compound, symmetry, case, method, remark, result, measured
cubic barium indium tin oxide (Ba₂InSnO₆), Fm3̄m, -, r2SCAN meta-GGA, -, log moment slope with log volume 0.10; hydrostatic bulk modulus 128 GPa, -
monazite-(Nd) (NdPO₄), -, -, r²SCAN+D3, -, volume 12 Å³/atom, volume 12.14 Å³/atom (diffraction)
alpha-Zn₂V₂O₇, -, at p = 1.5 GPa, r2SCAN meta-GGA, -, lattice constant a 7.265 Å; lattice constant b 8.265 Å; lattice constant c 10.10 Å; density 4.061 g/cm³; mean distance to the nearest neighbour 1.743 Å; shortest distance from V to its first shell of neighbours 1.668 Å, "Zn2V2O7 (C2/c): a = 7.434, b = 8.325, c = 10.095 Å (powder X-ray diffraction, on the paper's own axes)"
orthorhombic intermetallic BaGa₂Sn₄, Cmmm, -, r2SCAN meta-GGA, -, states at the Fermi level 0.44 per eV per atom, -
tetragonal ordered TaIn₀.₅Al₀.₅, I4̄m2, -, HISS+SOC, -, density of states within about 0.2 eV of the Fermi level 0.407 states/eV per atom; mean Fermi velocity 4.667 10⁵ m/s, -
C6H8CdI2N4, C2/c, -, r²SCAN+rVV10 shifted to the HSE06 gap, -, refractive index at long wavelengths 1.85; electronic permittivity 3.42; refractive index at 589 nm 1.89; birefringence at long wavelengths 0.068; birefringence at 589 nm 0.070; Abbe number 27, -
orthorhombic Ca₂OBr₂, Pnma, -, r2SCAN meta-GGA, -, bulk modulus 33 GPa, -
monoclinic lead scandium gold selenide (PbScAuSe₃), P2₁/m, -, PET-OMAD-S (machine-learned potential), doubtful: it relaxed to a cell whose proportions differ from the given one's by over 8%; without LO-TO splitting, top optical phonon 245 cm-1, -
orthorhombic intermetallic Mg₂Ag₄Sn, Immm, -, r2SCAN meta-GGA, "metallic, and in good metals electrons carry most of the heat", bulk over shear modulus 3.24; longitudinal sound speed 3.65 km/s; transverse sound speed 1.71 km/s; mean sound speed 1.92 km/s; Debye temperature 212 K; minimum lattice thermal conductivity 0.54 W/(m K), -
orthorhombic intermetallic CaAu₁₀In, Pmmm, -, r2SCAN meta-GGA, -, colour CIELAB (L*) 81; colour CIELAB (a*) 4; colour CIELAB (b*) 5; colour CIELAB (C*) 7, -
cubic barium magnesium telluride (BaMg₃Te₄), Pm3̄m, -, CAM-B3LYP, -, computed band gap 2.8 eV, -
Y6Ru5Ga, Immm, -, r2SCAN meta-GGA, -, resistivity times mean free path along worst axis 24.4 ×10⁻¹⁶ Ω m², -
Sc3InN4, Pmmn, "(001) surface, 12.7 Å film", TASK, -, surface electron affinity 3.8 eV, -
monoclinic bismuth ruthenium oxide (Bi₂RuO₆), C2/m, -, r2SCAN meta-GGA, -, elastic constant (C11) 135 GPa; elastic constant (C12) 88.1 GPa; elastic constant (C13) 70.3 GPa; elastic constant (C22) 301 GPa; elastic constant (C23) 88.3 GPa; elastic constant (C33) 167 GPa, -
trigonal ZrSeS, P3m1, -, r2SCAN meta-GGA, -, powder d 49.6 pm/V; largest d with pump and harmonic polarised alike 73.0 pm/V; Miller ratio 0.080 pm/V, -
monoclinic Ba₆TeSe₅, C2/m, -, HSE06 hybrid DFT, -, electronic permittivity 4.78; refractive index 2.19; birefringence 0.005; reflectance below the gap 0.139; electronic polarisability 59.5 Å³ per formula unit, -
YMn7O12, Im-3, (310) surface, r2SCAN meta-GGA, -, surface energy 1.4 J/m2, -
triclinic LiC₂HO₂, P1̄, "Ge on the C site (next to 1 H), substitution level 1/12", DFT (PBEsol), -, lattice constant a 3.317 Å; lattice constant b 4.939 Å; lattice constant c 7.724 Å; mean distance from the doped site to its nearest neighbour 1.523 Å; change in volume per atom 4.642 %, -
triclinic sodium indium selenide (Na₇In₃Se₈), P1̄, -, r²SCAN+rVV10, -, mean Bader basin volume (Na) 10.0 Å³; mean Bader basin volume (In) 20.6 Å³; mean Bader basin volume (Se) 41.6 Å³, -
Mg9Ni7Sn8, F-43m, (111) surface, RPBE, -, adsorption energy of H by RPBE -0.56 eV, -
Bi6O5F8, P1, -, r²SCAN shifted to the HSE06 gap + spin-orbit coupling, -, refractive index at long wavelengths 2.12; electronic permittivity 4.52; refractive index at 589 nm 2.20; birefringence at long wavelengths 0.089; birefringence at 589 nm 0.104; Abbe number 21, -
tetragonal BaHI, P4/nmm, "neutral vacancy on the I sublattice, iodine-rich environment", r²SCAN+rVV10, -, defect formation energy 3.7 eV, -
hexagonal thallium lanthanum selenide (TlLaSe₂), P6₃/mmc, -, r²SCAN+rVV10, -, field gradient Vzz (Se) 1.68 ×10²¹ V/m²; field gradient's asymmetry (Se) 0.00, -
monoclinic K₂Ru(NO)(NO₂)₂Cl₃, P2₁/m, -, r2SCAN meta-GGA, -, elastic constant (C11) 19.3 GPa; elastic constant (C12) 15.6 GPa; elastic constant (C13) 13.7 GPa; elastic constant (C22) 31.8 GPa; elastic constant (C23) 13.9 GPa; elastic constant (C33) 21.3 GPa, -